First-principles data

r²SCAN run on Hf₃Ta₂Ge₃C (No. 121) finished: volume per atom = 16.9 A^3/atom
SevenNet-0 (machine-learned potential) run on cubic rhenium(VI) oxide, at 15 GPa finished: volume per atom = 12.9 A^3/atom; vs experiment: ReO3 (Pm-3m) at ambient pressure: volume 13.02 Å³/atom (diffraction)
GGA-PBE run on LuVSe4 (I41/amd) finished: volume per atom = 27.4 A^3/atom
r²SCAN+rVV10 run on Tl₂PbSnS₄ (No. 18) finished: volume per atom = 27.1 A^3/atom
r²SCAN+U run on FeVO4 (P31c) finished: volume per atom = 22.1 A^3/atom; vs experiment: FeVO4 (Cmcm): volume 11.86 Å³/atom (diffraction)
GGA-PBEsol run on TiSiC₂ (No. 156), +1% uniaxial strain along [1-100] finished: volume per atom = 11.5 A^3/atom
r²SCAN run on Ni₇Zn₉ (No. 123) finished: volume per atom = 11.8 A^3/atom
r²SCAN run on K₂Sn₂O₃ (No. 166) finished: volume per atom = 24.1 A^3/atom
r²SCAN+rVV10 run on RaBa₂Sb₂ (No. 164) finished: volume per atom = 45.1 A^3/atom
GGA-PBEsol run on alpha-elemental gallium, +1% uniaxial strain along [100] finished: volume per atom = 19.2 A^3/atom; vs experiment: unstrained Ga (Cmce): volume 19.47 Å³/atom (diffraction)
r²SCAN+U run on ordered Sr₀.₅Ca₀.₅MnO₃ (No. 20) finished: volume per atom = 11.3 A^3/atom
r²SCAN run on CeNiAl₂ (No. 63) finished: volume per atom = 19.1 A^3/atom
r²SCAN+rVV10 run on Cd(OH)2·4H2O (P1) finished: volume per atom = 8.1 A^3/atom
r²SCAN run on KNi2Sb2 (I4/mmm) finished: volume per atom = 23.6 A^3/atom
DFT-LDA run on half-Heusler lithium zinc nitride, at 10 GPa finished: volume per atom = 8.7 A^3/atom; vs experiment: LiZnN (F-43m) at ambient pressure: volume 9.67 Å³/atom (diffraction)
r²SCAN run on PaPtP (Cc) finished: volume per atom = 19.1 A^3/atom